First-principles data

KF [Fm-3m, #225] by DFT (PBE) → mean linear thermal expansion coefficient at 300 K 35.92 10⁻⁶/K, mean Grüneisen parameter at 300 K 1.616, heat capacity at constant pressure at 300 K 49.96 J/(mol K), entropy at 298.15 K 68.86 J/(mol K); vs expt.: linear thermal expansion coefficient = 31.2 10⁻⁶/K (rocksalt, 293 K), Grüneisen parameter = 1.45 (298 K, thermal expansion), heat capacity = 49.04 J/(mol K) (298 K), standard entropy = 66.6 J/(mol K) (298.15 K, evaluated compilation)
NaMgIn2 [P4/nmm] by PET-MAD, harmonic (on a structure that the potential relaxed and DFT didn't) → ratio of the lowest phonon gap's upper edge to its lower (1 if there is no gap) by a learned potential 1, zero-point energy by a learned potential 21.5 meV per atom, vibrational entropy at 298 K by a learned potential 173.2 J/(mol K), harmonic heat capacity at 298 K by a learned potential 96.8 J/(mol K)
Sn4As3 [R-3m, #166] by r²SCAN with the coupling to phonons → Sommerfeld coefficient γ in r2SCAN 7.25 mJ/(mol K²); vs expt.: Sommerfeld coefficient = 6.657 mJ/(mol K²) (in a structure assigned to a non-centrosymmetric group, from 0.37 to 2 K, by heat capacity, on a single crystal)
hcp Y [P63/mmc, #194] by PET-OMAD-S (machine-learned potential) → lowest optical phonon at the zone centre (negative if imaginary) 94.01 cm⁻¹, mean linear thermal expansion coefficient at 300 K 6.592 10⁻⁶/K, mean Grüneisen parameter at 300 K 0.551, heat capacity at constant pressure at 300 K 24.54 J/(mol K), entropy at 298.15 K 44.93 J/(mol K); vs expt.: linear thermal expansion coefficient = 10.6 10⁻⁶/K (hcp, 298 K), Grüneisen parameter = 1 (295 K, from tabulated expansion), heat capacity = 26.43 J/(mol K) (293 K), standard entropy = 10.62 cal/(mol K) (SOL-A, 298 K)
Sc2Al5Rh [I4/mmm, #139] by DFT (PBEsol) → mean linear thermal expansion coefficient at 300 K 13.00 10⁻⁶/K, mean Grüneisen parameter at 300 K 1.852, heat capacity at constant pressure at 300 K 185.44 J/(mol K), entropy at 298.15 K 210.08 J/(mol K)
KPd3P4 [P6/mmm], temperature: 300 by PET-OMAD, anharmonic (SCPH), at 300 K (on a structure that the potential relaxed and DFT didn't) → volume at 300 K by SCPH in a learned potential 21.95 Å³ per atom, vibrational entropy at 300 K by SCPH in a learned potential 270.4 J/(mol K)
Li2MnZr2Cl12 [P312, #149] by a learned potential, quasi-harmonic to first order, at constant pressure, on a structure that the potential relaxed and DFT didn't → heat capacity at constant pressure at 300 K by a learned potential 408 J/(mol K)
fcc Pb by PET-OMAD-S (machine-learned potential) → mean linear thermal expansion coefficient at 300 K 31.66 10⁻⁶/K, mean Grüneisen parameter at 300 K 2.692, heat capacity at constant pressure at 300 K 26.75 J/(mol K), entropy at 298.15 K 65.16 J/(mol K); vs expt.: linear thermal expansion coefficient = 29.3 10⁻⁶/K (sheet and pipe), Grüneisen parameter = 2.73 (298 K, from thermal expansion data), heat capacity = 26.5 J/(mol K) (293 to 373 K), standard entropy = 64.785 J/(mol K) (single crystal, 298.15 K)
NiCoSe2 [P-4m2, #115], double counting: fixed, kelvin: 600 by PBEsol+DMFT at 600 K with a fixed double counting → magnetic ions' share of the states at the poorer edge of the gap by DMFT, taken as 0 if there is no gap or a wide band sets it 0.0 %, electronic heat capacity coefficient by DMFT 27.6 mJ/(mol K²)
Ir3Ni [P-6m2, #187] by DFT (PBEsol) → entropy at 298.15 K 141.12 J/(mol K)
fluorite-type ScH2 [Fm-3m, #225] by DFT (PBEsol) → lowest optical phonon at the zone centre (negative if imaginary) 1024 cm⁻¹, mean linear thermal expansion coefficient at 300 K 6.086 10⁻⁶/K, mean Grüneisen parameter at 300 K 0.991, heat capacity at constant pressure at 300 K 30.39 J/(mol K), entropy at 298.15 K 28.083 J/(mol K)
ZnO [F-43m], at 1.5 GPa by PET-OMAD-S (machine-learned potential) → mean linear thermal expansion coefficient at 300 K 2.770 10⁻⁶/K, mean Grüneisen parameter at 300 K 0.436, heat capacity at constant pressure at 300 K 40.20 J/(mol K), entropy at 298.15 K 45.58 J/(mol K); vs expt.: ZnO (P63mc) at ambient pressure: Grüneisen parameter = 0.81; ZnO (wurtzite, P63mc) at ambient pressure: standard entropy = 43.9 J/(mol K); ZnO (zincite, P63mc): linear thermal expansion coefficient = 6.8 10⁻⁶/K (mean coefficient on heating, labelled alpha-1000; bulk linear, not along one axis); ZnO (zincite, P63mc) at ambient pressure: heat capacity = 40.25 J/(mol K) (298 K)
zinc-blende GaAs [F-43m] by DFT (PBEsol) → mean linear thermal expansion coefficient at 300 K 6.077 10⁻⁶/K, mean Grüneisen parameter at 300 K 0.744, heat capacity at constant pressure at 300 K 46.70 J/(mol K), entropy at 298.15 K 66.20 J/(mol K); vs expt.: linear thermal expansion coefficient = 5.73 10⁻⁶/K (295 K), Grüneisen parameter = 0.75 (high-temperature value, thermal expansion), heat capacity = 46.2 J/(mol K) (298.15 K, evaluated compilation), standard entropy = 64.2 J/(mol K) (298 K)
CsTi2O3F3 [F-43m], temperature: 300 by self-consistent phonons (a learned potential corrected by r²SCAN, on DFT's structure as the potential relaxed it when warm) → vibrational free energy at 300 K by SCPH in a potential corrected to r2SCAN 21.8 meV per atom, vibrational entropy at 300 K by SCPH in a potential corrected to r2SCAN 213.3 J/(mol K), temperature from which it is stable by SCPH in a potential corrected to r2SCAN 0.0 K
HoScO3 [Pnma] by r²SCAN, harmonic → vibrational entropy at 298 K by r2SCAN 102.0 J/(mol K), lowest phonon among the waves that double the cell (negative if imaginary) by r2SCAN 26 cm⁻¹, highest phonon at Γ without the LO shift by r2SCAN 671 cm⁻¹, mean phonon frequency by r2SCAN 335 cm⁻¹, zero-point energy by r2SCAN 62.3 meV per atom, most imaginary phonon (negative, or 0 if there is none) by r2SCAN 0 cm⁻¹
YNi2Ir3 [P6/mmm, #191], element: Y by a learned potential, harmonic, at constant volume, on a structure that the potential relaxed and DFT didn't → harmonic heat capacity at 298 K by a learned potential 141.6 J/(mol K)
antifluorite Li2O by r²SCAN, harmonic → ratio of the lowest phonon gap's upper edge to its lower (1 if there is no gap) by r2SCAN 1, top of the phonon spectrum by r2SCAN 745 cm⁻¹, lowest optical phonon at Γ (negative if imaginary) by r2SCAN 459 cm⁻¹, harmonic heat capacity at 298 K by r2SCAN 51.3 J/(mol K); vs expt.: heat capacity = 13.38 cal/(mol K) (298 K)
Cs2TeI6 [Fm-3m], element: Cs by PBEsol, harmonic, at constant volume → harmonic heat capacity at 298 K by PBEsol 222.3 J/(mol K)
BaW2P2 [Amm2] by PET-MAD, harmonic, at constant volume, on a structure that the potential relaxed and DFT didn't → harmonic heat capacity at 298 K by a learned potential 114.5 J/(mol K)
AgTmTe2 [P-421m] by PBEsol, harmonic → top of the phonon spectrum by PBEsol 167 cm⁻¹, most imaginary phonon (negative, or 0 if there is none) by PBEsol 0 cm⁻¹, frequency of the lowest optical phonon at the zone's centre by PBEsol (negative if imaginary) 41 cm⁻¹, harmonic heat capacity at 298 K by PBEsol 97.6 J/(mol K), mean frequency of Ag's vibrations by PBEsol 75 cm⁻¹, root-mean-square displacement of Ag along one axis at 298 K by PBEsol 0.145 Å
parascandolaite (KMgF3) by DFT (PBEsol) → lowest optical phonon at the zone centre (negative if imaginary) 147.5 cm⁻¹, mean linear thermal expansion coefficient at 300 K 18.12 10⁻⁶/K, mean Grüneisen parameter at 300 K 1.436, heat capacity at constant pressure at 300 K 110.30 J/(mol K), entropy at 298.15 K 122.95 J/(mol K); vs expt.: Grüneisen parameter = 1.6
AlB2-type YB2 [P6/mmm] by PET-OMAD-S (machine-learned potential) → entropy at 298.15 K 46.02 J/(mol K)
SrY2BeO5 [I4/mcm, #140] by PBEsol, harmonic, at constant volume → harmonic heat capacity at 298 K by PBEsol 172.8 J/(mol K)
TiNiSi-type LaPtSn [Pnma], element: Sn by PBEsol, harmonic → ratio of the lowest phonon gap's upper edge to its lower (1 if there is no gap) by PBEsol 1.08, zero-point energy by PBEsol 19.1 meV per atom, vibrational entropy at 298 K by PBEsol 134.7 J/(mol K), mean frequency of Sn's vibrations by PBEsol 129 cm⁻¹, mean force constant of Sn by PBEsol 130 N/m, root-mean-square displacement of Sn along one axis at 0 K by PBEsol 0.0366 Å
rock-salt CsI by DFT (PBEsol) → mean linear thermal expansion coefficient at 300 K 40.53 10⁻⁶/K, mean Grüneisen parameter at 300 K 1.657, heat capacity at constant pressure at 300 K 52.64 J/(mol K), entropy at 298.15 K 126.20 J/(mol K); vs expt.: CsI (CsCl type, Pm-3m): Grüneisen parameter = 1.94 (286 K, from expansion, bulk modulus and heat capacity, ultrasonic pulse); CsI (Pm-3m): linear thermal expansion coefficient = 50 10⁻⁶/K (298 to 323 K), heat capacity = 52.8 J/(mol K) (298.15 K, evaluated compilation), standard entropy = 123.1 J/(mol K) (298.15 K, evaluated compilation)
ordered Ge0.25Si0.75 [P3m1, #156] by DFT (PBEsol) → entropy at 298.15 K 22.82 J/(mol K)
Pa2MoOs3Al8 [Cmcm, #63] by r²SCAN, quasi-harmonic to first order, at constant pressure, with the electrons' part, if any → heat capacity at constant pressure at 300 K by r2SCAN 322 J/(mol K)
LiLa2SbO6 [P21/c, #14], element: Sb by r²SCAN, harmonic → ratio of the lowest phonon gap's upper edge to its lower (1 if there is no gap) by r2SCAN 1.04, zero-point energy by r2SCAN 59.9 meV per atom, vibrational entropy at 298 K by r2SCAN 216 J/(mol K), mean frequency of Sb's vibrations by r2SCAN 246 cm⁻¹, mean force constant of Sb by r2SCAN 626 N/m, root-mean-square displacement of Sb along one axis at 0 K by r2SCAN 0.0294 Å
BaSn4Te5 [I4/mmm, #139], temperature: 300 by self-consistent phonons (a learned potential corrected by PBEsol, on DFT's structure as the potential relaxed it when warm) → vibrational free energy at 300 K by SCPH in a potential corrected to PBEsol -88.9 meV per atom, vibrational entropy at 300 K by SCPH in a potential corrected to PBEsol 533 J/(mol K), temperature from which it is stable by SCPH in a potential corrected to PBEsol 210 K
YCo2B2 [I4/mmm, #139] by PET-OMAD-S (machine-learned potential) → lowest optical phonon at the zone centre (negative if imaginary) 161.5 cm⁻¹, mean linear thermal expansion coefficient at 300 K 7.593 10⁻⁶/K, mean Grüneisen parameter at 300 K 1.179, heat capacity at constant pressure at 300 K 97.50 J/(mol K), entropy at 298.15 K 97.25 J/(mol K)
TbZrNiSb4 [Pmm2], element: Ni by PBEsol, harmonic, at constant volume → harmonic heat capacity at 298 K by PBEsol 168.0 J/(mol K)
KCdP [P-6m2, #187], element: K by r²SCAN, harmonic, at constant volume → harmonic heat capacity at 298 K by r2SCAN 71.1 J/(mol K)